DFT results

| Compound | Space group | Case | Functional | Remark | Net moment [μB per atom] | experiment |
|---|---|---|---|---|---|---|
| NaBaAgSiO4 | No. 112 | - | DFT-r2SCAN | - | 0.0 | - |
| TaNbMn | Imma | spins alternating (110) planes | DFT-PBEsol | - | 0.0 | - |
| WGe2 | No. 139 | - | DFT-r2SCAN | - | 0.0 | - |
| ScAlO3 perovskite | No. 62 | - | DFT-r2SCAN | - | 0.0 | - |
| MgAlH5 | No. 14 | - | DFT-r2SCAN | - | 0.0 | - |
| BiCoO3 | No. 62 | - | r2SCAN+U | - | 0.0 | - |
| Sc4CuC2Bi | No. 187 | - | DFT-r2SCAN | - | 0.1 | - |
| GePN3 | No. 9 | - | DFT-r2SCAN | - | 0.0 | - |
| Cu3MgSi4O12 | P21 | - | r2SCAN+U | the magnetic order is undecided | 0.0 | - |
| RhPt5 | No. 164 | - | DFT-r2SCAN | - | 0.0 | - |
| cubic CrN | - | - | r2SCAN+D4 | in its own antiferromagnetic order | 0.0 | - |
| Sn2GeTe3 | No. 144 | - | DFT-r2SCAN | - | 0.0 | - |
| MnFeGe | No. 59 | (001) in-plane biaxial strain of +2.4% | optB88-vdW | - | 1.6 | - |
| Ni2Sb2Se5 | I4/mmm | - | r2SCAN+rVV10 | the magnetic order is undecided | 0.0 | - |
| rock-salt SmS | - | explicit 4f valence electrons | DFT-HSE06 | - | 3.0 | - |
| Zn2Be3Ge2Si3N10 | Pmc21 | - | DFT-HSE06 | - | 0.0 | - |
| KLi2FeO3 | Cmcm | - | r2SCAN+U | - | 0.0 | - |
| CuS2O5 | C2/c | - | r2SCAN+rVV10 | - | 0.0 | - |
| GdScO3 | Pnma | - | AM05 | in its own antiferromagnetic order | 0.0 | - |
| BaSrCaFeO6 | F-43m | - | DFT (LDA) | doubtful: the smearing may have much effect on the result | 0.4 | - |
| MgSn2P2 | No. 166 | - | r2SCAN+rVV10 | - | 0.0 | - |
| AgCoF4 | No. 14 | - | r2SCAN+U | - | 0.0 | - |
| orthorhombic Mn2B | - | - | DFT-r2SCAN | - | 0.0 | - |
| La2MnTiO6 | P21/c | - | r2SCAN+U | - | 0.0 | - |
| Zn2SiSe4 | No. 82 | - | DFT-r2SCAN | - | 0.0 | - |
| La5Sc4In4 | No. 87 | - | DFT-r2SCAN | - | 0.5 | - |
| (H3O)4(N2O5)(NO3)4 | No. 5 | - | r2SCAN+rVV10 | - | 0.0 | - |
| CePO4 | P21/c | - | DFT-PBE | - | 0.2 | - |
| Fe13Ge2 | No. 2 | - | DFT-r2SCAN | - | 2.2 | - |
| B20-type MnGe | - | at a pressure of 15 GPa | rMS-RPBEl | - | 1.0 | MnGe (cubic B20 (FeSi type), P213) at ambient pressure: saturation moment per atom = 1 μB (ceramic, high-field magnetisation) |
| Y2CoMnO6 | No. 148 | - | WC | - | 0.4 | - |
| Cs3Nb2S11 | No. 14 | - | r2SCAN+rVV10 | - | 0.0 | - |